[PET-MAD-S 1.6 (machine-learned potential)] Li₂NaO₄V (I4̄2m, No. 121): volume = 11 Å³/atom
[PET-OMATPES (a learned potential that was trained on r2SCAN), at its own relaxed structure and not DFT's] A15 Nb₃Sn: volume = 19 Å³/atom; vs observed: volume 18.64 Å³/atom (diffraction)
[r²SCAN] Al₃La₁₀Ru (P6₃/mmc, No. 194): volume = 32 Å³/atom
[r2SCAN+rVV10] Nb₂PdS₆ (C2/m, No. 12): volume = 19 Å³/atom
[r2SCAN+U] Cr2TiO4 (I41/amd): volume = 12 Å³/atom
[r²SCAN] MoNi (Pmma): volume = 13 Å³/atom
[r²SCAN] Cd₃GaIn₂P₃Se₃ (Cm, No. 8): volume = 26 Å³/atom
[r2SCAN+rVV10] K3AcBr6 (P21/c): volume = 37 Å³/atom
[PET-OMat-S (machine-learned potential)] GeSi (P2₁, No. 4): volume = 20 Å³/atom
[r2SCAN+rVV10] As₂Ga₂Zn (P3, No. 143): volume = 21 Å³/atom
[r2SCAN+U] B₂BaMnO₆ (R3̄, No. 148): volume = 12 Å³/atom
[PET-OMat-S (machine-learned potential)] wolframite-type MoO₄Zn, -1.5% biaxial strain in the (100) plane: volume = 11 Å³/atom; vs observed: unstrained MoO4Zn (P-1): volume 14.27 Å³/atom (diffraction)
[r2SCAN+rVV10] Bi₃Pd₂ (R3̄c, No. 167): volume = 25 Å³/atom
[r²SCAN] NaS₃TcV (P1̄, No. 2): volume = 18 Å³/atom
[r²SCAN] MgO₄Se (Pnma, No. 62): volume = 12 Å³/atom
[r²SCAN] MoPdRh₆ (P4/mmm, No. 123): volume = 14 Å³/atom